Simulation summary

[BLYP] calcite (calcium carbonate): ΔE_f = -2.33 eV per atom [experiment: formation enthalpy -1206.9 kJ/mol, or -2.5017 eV/atom (calcite)]
[r2SCAN+U] LiCaWF8 (I-4): ΔE_f = -3.27 eV per atom
[r2SCAN] Zn2SrN2 (C2/m, monoclinic): Pugh ratio (K/G) = 1.83, longitudinal acoustic velocity = 5.81 km s⁻¹, v_t = 3.27 km s⁻¹, mean acoustic wave velocity = 3.64 km s⁻¹, characteristic Debye temperature Θ = 454 K, minimum phonon thermal conductivity = 1.2 W/m·K
[r2SCAN+rVV10 with HSE06 band edges] AlIn2Sb3 (I-4m2, tetragonal), antisite antimony on the aluminum sublattice (Sb_Al), in the growth limit that most favours this defect: formation energy at the VBM for charge state +2 = 0.62 eV, formation energy at the VBM for charge state +1 = 0.78 eV, formation energy at the VBM for charge state 0 = 1.33 eV, formation energy at the VBM for charge state -1 = 2.50 eV, formation energy at the VBM for charge state -2 = 3.79 eV, formation energy at the VBM for charge state -3 = 5.13 eV
[r2SCAN with HSE06 band edges] zinc-blende GaAs (F-43m), Ba on Ga's site: zero-phonon line for electron capture in charge state 0 = 0.73 eV, Franck–Condon relaxation energy on electron trapping by the 0 charge state = 0.33 eV, ⟨ħω⟩ (e⁻ capture, initial q = 0) = 20 meV, classical barrier for nonradiative electron capture in the 0 charge state = 0.12 eV, vertical emission energy for radiative electron capture by the 0 state = 0.40 eV, emission FWHM at 300 K for electron capture in charge state 0 = 0.32 eV
[r2SCAN+U] NpRb2Cl8 (C2/m, monoclinic): occupied Cl 3p band centre relative to the VBM = -1.58 eV
[HSE06 + SOC] Bi2O2S (Pnnm), holes: maximum power factor divided by relaxation time at 300 K with a Seebeck coefficient magnitude of at least 100 μV/K = 12 ×10¹⁰ W/(m K² s)
[r2SCAN] Li10N3At (P-6m2, hexagonal): ΔE_hull = 0.0 meV per atom, density = 2.81 g/cm^3, ΔH_f (incl. SOC) = -0.549 eV per atom
[r2SCAN+U] trirutile MoCr2O6, temperature: 300: four-phonon contribution to the total scattering rate of heat-carrying phonons at 300 K (BTE, r2SCAN+U) = 2.9 %, MFP above which phonons contribute half of κ_L at 300 K from the Boltzmann transport equation with r²SCAN+U = 74.5 nm, increase in κ_L for isotopically pure versus natural material at 300 K in r2SCAN+U = 2.9 %
[r2SCAN+U] vanadium(III) phosphate (P6_3mc, hexagonal): m_n* parallel to the (001) plane = 2.3 m₀, electron effective mass along c = 8.6 m₀
[r2SCAN+D3(BJ)] MgTe (P-3m1): volume per atom = 32.8 Å3/atom [experiment: MgTe (P63mc): volume 32.42 Å³/atom (diffraction)]
[r2SCAN] Sn5RhLa3 (P-62m, hexagonal): volume per atom = 27.5 Å3/atom
[r2SCAN+rVV10] Cs3Rb2TlBr6 (C2/m): first-order pressure coefficient of the electronic gap = -36.9 meV/GPa, calculated hydrostatic deformation potential of the gap (dE_g/dlnV) = 0.58 eV, calculated V(∂E_g^dir/∂V) = 0.40 eV, modulus of hydrostatic compression = 15.6 GPa
[r2SCAN] FeNiSi2 (Cm): 11 component of the elastic stiffness tensor in Voigt notation = 451 GPa, 12 component of the elastic stiffness tensor in Voigt notation = 135 GPa, 13 component of the elastic stiffness tensor in Voigt notation = 137 GPa, 22 component of the elastic stiffness tensor in Voigt notation = 256 GPa, 23 component of the elastic stiffness tensor in Voigt notation = 156 GPa, 33 component of the elastic stiffness tensor in Voigt notation = 353 GPa
[PET-OMat-S (machine-learned potential)] ZrSrN2 (P4/nmm, tetragonal), with the lattice vectors of SrTiN2: lowest ω_opt(Γ) (< 0 if imaginary) = 114.3 cm-1
[r2SCAN] CaAlGeF (P4/nmm), at 300 K: median phonon group velocity (heat-carrying modes, minimum-κ direction) = 2.2 km s⁻¹, median relaxation time of heat-carrying phonons along the lowest-κ direction = 16 ps
[r2SCAN+U] RuFeO4 (P2_1/c, monoclinic): 46 component of the elastic stiffness tensor in Voigt notation = -41.9 GPa
[r2SCAN] crystalline Ti3Ru on amorphous HfSiO4 with 7 O/nm² between them (remark: a learned potential made the glass; this method failed its lab check): effective work function = 4.031 eV
[PBEsol] Cu5HfSc4 (P4/mmm, tetragonal) (remark: without LO-TO splitting): highest phonon wavenumber at q = 0 (without LO–TO splitting) = 242 cm-1
[r2SCAN+rVV10] Hf (0001)–ML MoSSe (S side down) interface (remark: the sheet didn't stay whole): W_ad (unrelaxed) = 3.40 J m-2, height of the monolayer above the substrate surface = 1.74 Å, WF of the contact = 4.51 eV, vacuum level change (sheet-covered minus bare surface) = -0.188 eV
[PET-OMat-S (machine-learned potential)] AlNaSi (P4/nmm, tetragonal), ε_biax = -2% in the (001) plane: volume per atom = 20.4 Å3/atom [experiment: unstrained AlNaSi (P4/nmm): volume 21.03 Å³/atom (diffraction)]
[PBEsol+DMFT] triiron boride (Pnma, orthorhombic), +1% uniaxial strain parallel to [001]: largest persistent d-electron local moment in the paramagnet = 1.253 μB, maximum short-time (τ = 0) d-shell moment = 2.106 μB, quasiparticle mass enhancement = 2.371
[r2SCAN+rVV10 shifted to the HSE06 gap] Rb2SrCdP2 (Pmc21): calculated absorption onset relative to the band gap = 0.06 eV, lowest photon energy with direct absorption coefficient α_dir ≥ 10 μm⁻¹ = 2.49 eV, direct optical absorption coefficient α at λ = 589 nm = 5.1 per μm, limiting efficiency of a 0.5-micrometre-thick solar cell based on the direct absorption spectrum = 30.1 %
[r2SCAN with HSE06 band edges] α-KHF2 (I4/mcm), S on F's site (remark: further charges may be stable): (+3/+2) triple donor level above the valence band = 2.98 eV, (+3/+2) triple donor level below the conduction band = 6.41 eV, (+2/+1) double donor level above the valence band = 3.21 eV, (+2/+1) double donor level below the conduction band = 6.18 eV, (+1/0) donor level above the valence band = 3.90 eV, (+1/0) donor level below the conduction band = 5.49 eV
[HSE06] Ga16Ag15NaSe24S8 (P1, triclinic): magnetization M = 0.00 μ_B/atom
[r2SCAN] In2Pd3Mn (P4/mmm, tetragonal): 5p-projected electron count per In site in the occupied bands = 2.2, band center ε_5p − E_F of occupied In states = -3.85 eV
[PBEsol] MnPdLaGe2 (I-4m2, tetragonal), collinear up-up-down state: N(E) within ~0.4 eV of E_F = 0.574 states/eV per atom, DOS spin polarization near E_F = -1.53 %, largest single-site spin moment (m_max) = 3.247 μB
[PBE0] lithium azide (C2/m, monoclinic): elastic constant C33 = 146 GPa, elastic constant C44 = 2.5 GPa, elastic constant C66 = 16.1 GPa
[r2SCAN] LaNi4Rh (Cmmm): Im ε_inter at ħω = 0.5 eV = 65, Im ε_inter at ħω = 0.75 eV = 47, Im ε_inter at ħω = 1 eV = 41, Im ε_inter at ħω = 1.25 eV = 38, Im ε_inter at ħω = 1.5 eV = 33, Im ε_inter at ħω = 2 eV = 26
[r2SCAN+rVV10] AlY2Te (Cmcm, orthorhombic): reflectance dip wavelength = 400 nm, dip reflectance = 28 %
[r2SCAN] infinite-layer CuSrO2 (P4/mmm, tetragonal), neutral oxygen-site vacancy (V_O), O-rich conditions: formation energy before relaxation = 3.00 eV, change in total magnetic moment = 0.0 μB
[r2SCAN] Ca5CuAu2 (Pbam): volume per atom = 27.9 Å3/atom